Mn$_{3}$B$_{4}$ (Immm)
functional: revPBE+D3
spin moment of manganese: 1.59 Bohr magnetons
expt.: ordered moment 2.92 μB (for Mn, the larger of two Mn sites' saturated moments, by neutron diffraction)